{"compound": "6R-TaS2", "space_group": "R3m", "method": "r2SCAN, from the optical spectrum", "free-carrier plasma energy [eV]": 3.54, "lab value": "TaS2 (P63/mmc): plasma energy 2.98 eV (roughly, in the basal plane, from the integrated optical conductivity, on a single crystal)"}